First-principles data

formula  space group  case  method  remark  result  measured
PbGe₃Se₄  Pm  -  r2SCAN+rVV10  -  lattice thermal conductivity in its best direction at 300 K by the Boltzmann equation in r2SCAN 2.75 W/(m K)  -
Cs₂Rb₆AuIn₁₁  R3̄c  temperature: 300  r²SCAN  -  lattice thermal conductivity in its best direction at 300 K by the Boltzmann equation in r2SCAN 0.26 W/(m K); mean lattice thermal conductivity with one isotope of each element at 300 K by the Boltzmann equation in r2SCAN 0.26 W/(m K); share of the heat-carrying phonons' scattering that is by four-phonon collisions at 300 K by the Boltzmann equation in r2SCAN 10.5 %; free path beyond which half of the heat is carried at 300 K by the Boltzmann equation in r2SCAN 18.3 nm; lattice thermal conductivity along a at 300 K by the Boltzmann equation in r2SCAN 0.26 W/(m K); lattice thermal conductivity along b at 300 K by the Boltzmann equation in r2SCAN 0.26 W/(m K)  -
Cu₂HgTiSe₄  P4̄2m  temperature: 300  r²SCAN  -  lattice thermal conductivity in its best direction at 300 K by the Boltzmann equation in r2SCAN 1.66 W/(m K); mean lattice thermal conductivity with one isotope of each element at 300 K by the Boltzmann equation in r2SCAN 1.55 W/(m K); share of the heat-carrying phonons' scattering that is by four-phonon collisions at 300 K by the Boltzmann equation in r2SCAN 27.4 %; free path beyond which half of the heat is carried at 300 K by the Boltzmann equation in r2SCAN 44.0 nm; lattice thermal conductivity along a at 300 K by the Boltzmann equation in r2SCAN 1.66 W/(m K); lattice thermal conductivity along b at 300 K by the Boltzmann equation in r2SCAN 1.66 W/(m K)  -
CdI2-type stannic selenide  -  temperature: 300  r2SCAN+rVV10  -  lattice thermal conductivity in its best direction at 300 K by the Boltzmann equation in r2SCAN 9.71 W/(m K); mean lattice thermal conductivity with one isotope of each element at 300 K by the Boltzmann equation in r2SCAN 7.11 W/(m K); share of the heat-carrying phonons' scattering that is by four-phonon collisions at 300 K by the Boltzmann equation in r2SCAN 4.7 %; free path beyond which half of the heat is carried at 300 K by the Boltzmann equation in r2SCAN 31.5 nm; lattice thermal conductivity along a at 300 K by the Boltzmann equation in r2SCAN 9.71 W/(m K); lattice thermal conductivity along b at 300 K by the Boltzmann equation in r2SCAN 9.71 W/(m K)  thermal conductivity = 6.9 W/(m K) (single crystal, in the basal plane, 300 K, laser flash)
Lu3TaO7  C2221  -  r²SCAN  -  lattice thermal conductivity in its best direction at 300 K by the Boltzmann equation in r2SCAN 2.65 W/(m K); ratio of the lattice thermal conductivity to the linear expansion at 300 K in r2SCAN 0.51 MW/m  -
ilmenite-type zinc metatitanate  -  -  r²SCAN  -  lattice thermal conductivity in its best direction at 300 K by the Boltzmann equation in r2SCAN 6.45 W/(m K); rise in the lattice thermal conductivity in r2SCAN at 300 K with one isotope of each element 0.82 %  -
Sc₂TeS₂  Immm  -  r²SCAN  -  lattice thermal conductivity in its best direction at 300 K by the Boltzmann equation in r2SCAN 7.51 W/(m K); share of the lattice thermal conductivity in r2SCAN at 300 K that is left in grains of 50 nm 53.4 %  -
PmTiO3Cl  C2/m  -  r²SCAN  -  lattice thermal conductivity in its best direction at 300 K by the Boltzmann equation in r2SCAN 3.18 W/(m K)  -
Pd₆Ag₃Sn  C2/m  temperature: 300  r²SCAN  without scattering by electrons; metallic, and in good metals electrons carry most of the heat; the lattice part leaves out scattering by electrons, so may be too high  lattice thermal conductivity in its best direction at 300 K by the Boltzmann equation in r2SCAN 4.41 W/(m K); mean lattice thermal conductivity with one isotope of each element at 300 K by the Boltzmann equation in r2SCAN 3.88 W/(m K); lattice thermal conductivity along a at 300 K by the Boltzmann equation in r2SCAN 4.38 W/(m K); lattice thermal conductivity along b at 300 K by the Boltzmann equation in r2SCAN 3.55 W/(m K); lattice thermal conductivity along c at 300 K by the Boltzmann equation in r2SCAN 3.63 W/(m K)  -
Li₂LuYFe₂H₁₂  F4̄3m  temperature: 300  r²SCAN  -  lattice thermal conductivity in its best direction at 300 K by the Boltzmann equation in r2SCAN 3.19 W/(m K); mean lattice thermal conductivity with one isotope of each element at 300 K by the Boltzmann equation in r2SCAN 3.34 W/(m K); share of the heat-carrying phonons' scattering that is by four-phonon collisions at 300 K by the Boltzmann equation in r2SCAN 8.0 %; free path beyond which half of the heat is carried at 300 K by the Boltzmann equation in r2SCAN 71.5 nm; lattice thermal conductivity along a at 300 K by the Boltzmann equation in r2SCAN 3.19 W/(m K); lattice thermal conductivity along b at 300 K by the Boltzmann equation in r2SCAN 3.19 W/(m K)  -
TmHO  Pnma  temperature: 300  r²SCAN  -  lattice thermal conductivity in its best direction at 300 K by the Boltzmann equation in r2SCAN 17.45 W/(m K); mean lattice thermal conductivity with one isotope of each element at 300 K by the Boltzmann equation in r2SCAN 16.42 W/(m K); share of the heat-carrying phonons' scattering that is by four-phonon collisions at 300 K by the Boltzmann equation in r2SCAN 5.3 %; free path beyond which half of the heat is carried at 300 K by the Boltzmann equation in r2SCAN 68.5 nm; lattice thermal conductivity along a at 300 K by the Boltzmann equation in r2SCAN 17.07 W/(m K); lattice thermal conductivity along b at 300 K by the Boltzmann equation in r2SCAN 17.45 W/(m K)  -
NiAs-type vanadium monotelluride  -  temperature: 300  r²SCAN  without scattering by spins  lattice thermal conductivity in its best direction at 300 K by the Boltzmann equation in r2SCAN 11.58 W/(m K); mean lattice thermal conductivity with one isotope of each element at 300 K by the Boltzmann equation in r2SCAN 11.77 W/(m K); lattice thermal conductivity along a at 300 K by the Boltzmann equation in r2SCAN 10.96 W/(m K); lattice thermal conductivity along b at 300 K by the Boltzmann equation in r2SCAN 10.96 W/(m K); lattice thermal conductivity along c at 300 K by the Boltzmann equation in r2SCAN 11.58 W/(m K)  -
MnGe₇O₁₆  Cmmm  temperature: 300  r²SCAN  without scattering by spins  lattice thermal conductivity in its best direction at 300 K by the Boltzmann equation in r2SCAN 57.43 W/(m K); mean lattice thermal conductivity with one isotope of each element at 300 K by the Boltzmann equation in r2SCAN 39.16 W/(m K); lattice thermal conductivity along a at 300 K by the Boltzmann equation in r2SCAN 27.31 W/(m K); lattice thermal conductivity along b at 300 K by the Boltzmann equation in r2SCAN 27.91 W/(m K); lattice thermal conductivity along c at 300 K by the Boltzmann equation in r2SCAN 57.43 W/(m K)  -
In₄S₃  C2/m  temperature: 300  r²SCAN  -  lattice thermal conductivity in its best direction at 300 K by the Boltzmann equation in r2SCAN 0.90 W/(m K); mean lattice thermal conductivity with one isotope of each element at 300 K by the Boltzmann equation in r2SCAN 0.56 W/(m K); share of the heat-carrying phonons' scattering that is by four-phonon collisions at 300 K by the Boltzmann equation in r2SCAN 23.0 %; free path beyond which half of the heat is carried at 300 K by the Boltzmann equation in r2SCAN 3.5 nm; lattice thermal conductivity along a at 300 K by the Boltzmann equation in r2SCAN 0.39 W/(m K); lattice thermal conductivity along b at 300 K by the Boltzmann equation in r2SCAN 0.90 W/(m K)  -
CsScBr₄  P2₁/c  temperature: 300  r²SCAN  -  lattice thermal conductivity in its best direction at 300 K by the Boltzmann equation in r2SCAN 0.44 W/(m K); mean lattice thermal conductivity with one isotope of each element at 300 K by the Boltzmann equation in r2SCAN 0.28 W/(m K); share of the heat-carrying phonons' scattering that is by four-phonon collisions at 300 K by the Boltzmann equation in r2SCAN 21.3 %; free path beyond which half of the heat is carried at 300 K by the Boltzmann equation in r2SCAN 2.4 nm; lattice thermal conductivity along a at 300 K by the Boltzmann equation in r2SCAN 0.21 W/(m K); lattice thermal conductivity along b at 300 K by the Boltzmann equation in r2SCAN 0.44 W/(m K)  -
AlP (aluminum monophosphide)  P4₂/mnm  temperature: 300  r2SCAN+rVV10  -  lattice thermal conductivity in its best direction at 300 K by the Boltzmann equation in r2SCAN 67.14 W/(m K); mean lattice thermal conductivity with one isotope of each element at 300 K by the Boltzmann equation in r2SCAN 51.39 W/(m K); share of the heat-carrying phonons' scattering that is by four-phonon collisions at 300 K by the Boltzmann equation in r2SCAN 9.0 %; free path beyond which half of the heat is carried at 300 K by the Boltzmann equation in r2SCAN 143.3 nm; lattice thermal conductivity along a at 300 K by the Boltzmann equation in r2SCAN 43.51 W/(m K); lattice thermal conductivity along b at 300 K by the Boltzmann equation in r2SCAN 43.51 W/(m K)  AlP (sphalerite, F-43m): thermal conductivity = 92 W/(m K) (300 K)